Computed values

ZnO2 (space group Pa-3) (+3% uniaxial strain along [111]) was studied in mTASK, where its theoretical bandgap energy equals 3.89 eV. In the lab, ZnO2 (Pa-3) shows a band gap of 4.6 eV (nanostructure, optical absorption).

Within DFT (r2SCAN), ScIrPtSn (space group No. 216) is found to have an interband part of Im ε(ω) at a photon energy of 0.5 eV of 77, an interband part of Im ε(ω) at a photon energy of 0.75 eV of 41, an interband part of Im ε(ω) at a photon energy of 1 eV of 35, an interband part of Im ε(ω) at a photon energy of 1.25 eV of 17, an interband part of Im ε(ω) at a photon energy of 1.5 eV of 11 and an interband part of Im ε(ω) at a photon energy of 2 eV of 11.

Within BEEF-vdW, ScNi3Si2 (space group No. 191) is found to have a density of states N(E) averaged over approximately E_F ± 0.2 eV of 0.818 states/eV per atom.

The neutral vanadium vacancy (Vac_V) (next to 4 Ru and 4 V) in V3Ru (space group No. 225) (supercell size: 32 atoms, chemical potential limit: Ru-rich) was studied in DFT (r2SCAN) (remark: doubtful), where its E_form equals 3.16 eV.

MgGa2V3O8 (space group C2/m) was studied in r²SCAN+U, where its zz component of the Mg electric-field-gradient tensor in its principal axis system equals -0.36 ×10²¹ V/m², its modulus of the magnesium nuclear quadrupole coupling e²Qq/h equals 1.71 MHz, its highest-frequency Mg NQR line equals 0.513 MHz and its gallium electric field gradient (EFG) asymmetry parameter equals 0.96.

K2AgCeBr6 (space group No. 14) was studied in r²SCAN+U, where its convex hull distance ΔE_hull equals 26 meV/atom and its density equals 3.98 g/cm³.

P63/mmc V2AlC(0001) deposited on R-3c InF3(0001) was studied in r²SCAN+rVV10 (remark: this method failed a lab check: work of separation), where its work of separation W_sep equals 2.44 J/m².

LiTl2CuSe2 (space group No. 72) was studied in r²SCAN+rVV10, where its in-plane effective electron mass m*_e,∥ equals 0.27 m_0, its DOS effective mass m_d* of the conduction band equals 0.59 m_0, its effective density of states for electrons at T = 300 K equals 1.1e+19 cm^-3, its splitting between the lowest and second-lowest conduction bands equals 0.78 eV, its hole effective mass m_h* equals 0.61 m_0 and its in-plane m_h* equals 0.46 m_0.

Within WC, CrInF6 (space group R-3) is found to have a V/N of 13.3 Å^3/atom.

Within HSE06 with spin-orbit coupling where it matters, averaged at 300 K, over all directions, Zn3BeTe4 (space group No. 215) is found to have an average hole effective mass (HSE06) of 0.48 m_0.

Within HSE06 with spin-orbit coupling, CuCdAlS3 (space group No. 8) is found to have an E_g,dir − E_g (HSE06+SOC) of 0.00 eV and an E_g(HSE06) − E_g(HSE06+SOC) of 0.00 eV.

Pd15AgSn4 (space group No. 123) was studied in DFT (r2SCAN), where its interband ε_2 averaged over 800–2500 nm equals 53.